DFT results

tetragonal FeScPH (P4/nmm) / r2SCAN / reflectivity for light of wavelength 450 nm 38 % / reflectivity for light of wavelength 550 nm 49 % / reflectivity for light of wavelength 633 nm 50 % / reflectivity for light of wavelength 650 nm 50 %
monoclinic Al₅Ni₃Pt₂ (C2/m), +3% biaxial strain in the (001) plane, other dimensions held / MGGAC / electronic density of states near the Fermi level (within about 0.2 eV) 0.384 states/eV per atom
a-SiMgOxNy (Si:Mg = 77:23, O:N = 68:32) / r²SCAN+rVV10 (remark: a learned potential made the glass; this method failed its lab check; its conductivities tend to be low) / Allen–Feldman κ at 600 K 1.34 W/mK
monoclinic sodium zinc phosphate (P2₁/c), Zn-site vacancy (V_{Zn}), in the growth that favours it most / r²SCAN with HSE06 band edges / defect formation energy at the valence band maximum (q = +2) 3.66 eV / defect formation energy at the valence band maximum (q = -1) 4.98 eV / defect formation energy at the valence band maximum (q = -2) 7.62 eV
rhombohedral Pt₂KS₃ (R3̄m) / r²SCAN shifted to the HSE06 gap / calculated E_onset − Eg 0.03 eV / photon energy hν at the 10 per micron onset of direct absorption 2.56 eV / coefficient of direct absorption for 589 nm light 0.00 per μm / limiting efficiency of a 0.5-micrometre-thick solar cell based on the direct absorption spectrum 19.0 %
rhombohedral In₄Pt₂Ni (R3̄m) / r2SCAN / per-atom electron population of the occupied Ni(3d) states 8.9 / occupied Ni 3d band centre relative to EF -1.37 eV / per-atom electron population of the occupied Pt(5d) states 9.0 / occupied Pt 5d band centre relative to EF -3.40 eV / per-atom electron population of the occupied In(5s) states 1.2 / occupied In 5s band centre relative to EF -5.60 eV
rhombohedral PdLa₈As₃Te₄ (R3̄m) / r²SCAN+rVV10 / nearest-neighbour bond length d(La–Pd) 3.03 Å / nearest-neighbour bond length d(La–As) 3.05 Å / nearest-neighbour bond length d(La–Te) 3.27 Å
CoNi14Ir (Amm2) / r2SCAN / formation energy from the elements 0.02 eV/atom
monoclinic PtSr₆N (C2/m) / r²SCAN+rVV10 / per-atom electron population of the occupied Pt(5d) states 9.6 / occupied Pt 5d band centre relative to EF -3.01 eV / per-atom electron population of the occupied N(2p) states 4.9 / occupied N 2p band centre relative to EF -2.11 eV
orthorhombic Ba₂OF₂ (Ibam) / r2SCAN / energy above hull (E_hull) 96 meV/atom / atomization energy per atom 5.25 eV/atom / crystal density 4.93 g/cm³
monoclinic NbTlOBr₄ (C2) / r²SCAN+rVV10 / mean Bader basin volume V_Bader of Tl 28.8 Å³ / mean Bader basin volume V_Bader of Nb 11.2 Å³ / mean Bader basin volume V_Bader of O 14.7 Å³ / mean Bader basin volume V_Bader of Br 33.6 Å³
orthorhombic Cu₄Tb₃Si₄ (Immm) / r2SCAN / phonon cutoff energy 50 meV
wurtzite boron nitride, +3.38% shear strain between [1-100] and [11-20] / HISS (remark: without LO-TO splitting) / top zone-centre optical mode 1191 cm^-1; vs experiment: unstrained BN (hexagonal, AA' stacking, P63/mmc): highest zone-centre phonon 1366 cm⁻¹ (Raman spectroscopy)
tetragonal SnIrRhLaP (P4/nmm) / r2SCAN / DOS at the Fermi level 0.36 per eV per atom
tetragonal Sn₂InY (P4/mmm) / r2SCAN / stiffness matrix element C11 85.6 GPa / stiffness matrix element C12 48.2 GPa / stiffness matrix element C13 54.4 GPa / stiffness matrix element C33 79.4 GPa / stiffness matrix element C44 28.9 GPa / stiffness matrix element C66 28.6 GPa
triclinic IrPdSe₆ (P1̄) / r²SCAN+rVV10 / stiffness matrix element C45 0.0 GPa / stiffness matrix element C46 -6.7 GPa / stiffness matrix element C56 0.1 GPa
Sc6NiIr5 (Cmmm) / r2SCAN / Sc 3d partial density of states at the Fermi level per eV per Sc atom 0.20 / Ni 3d partial density of states at the Fermi level per eV per Ni atom 0.60 / Ir 5d partial density of states at the Fermi level per eV per Ir atom 0.20
orthorhombic zinc orthostannate (Cmmm), interstitial O (Oᵢ) / r²SCAN with HSE06 band edges (remark: further charges may be stable) / ZPL energy for hole capture by the -2 charge state 2.04 eV / lattice relaxation energy for hole capture by the -2 charge state 0.69 eV / average phonon energy ⟨ħω⟩ for hole trapping at a defect of charge -2 55 meV / S (Huang–Rhys, lower bound) for h⁺ capture at q = -2 12.5 / classical hole capture barrier (q = -2) 0.66 eV / peak emission energy Eem for hole capture at charge -2 (if radiative) 1.35 eV
rhombohedral Ga₂PbSb₂O₇ (R32) / r2SCAN / ab-plane effective electron mass 0.64 m_0
rock-salt zirconium mononitride (Fm3̄m) / r2SCAN / cell parameter a 4.586 Å / crystal density 7.247 g/cm³ / mean nearest-neighbour distance 2.293 Å / mean nearest-neighbour (NN) distance of nitrogen for a coordination number of 6 2.293 Å; vs experiment: a = 4.56 Å (cubic, 298 K), density 7.09 g/cm³ (cubic, 298 K)
shandite-type Pb₂Pd₃Se₂ / r2SCAN / Pd 4d partial density of states at the Fermi level per eV per Pd atom 0.40 / Pb 6s partial density of states at the Fermi level per eV per Pb atom 0.045 / Pb 6p partial density of states at the Fermi level per eV per Pb atom 0.19 / Se 4p partial density of states at the Fermi level per eV per Se atom 0.37
monoclinic C₁₂H₁₄N₄O₂ (P2₁/c) / HSE06 / calculated energy band gap 4.12 eV
orthorhombic ZrCa₂O₄ (Pbam), interstitial Zr (Zrᵢ) / r²SCAN with HSE06 band edges (remark: further charges may be stable) / (2+/+) double donor level above the valence band 4.28 eV / (2+/+) double donor level below the conduction band 1.19 eV
triclinic C₁₂H₁₀Br₄ (P1̄) / r²SCAN+rVV10 / stiffness matrix element C11 24.9 GPa / stiffness matrix element C12 6.1 GPa / stiffness matrix element C13 4.4 GPa / stiffness matrix element C22 21.7 GPa / stiffness matrix element C23 9.4 GPa / stiffness matrix element C33 19.0 GPa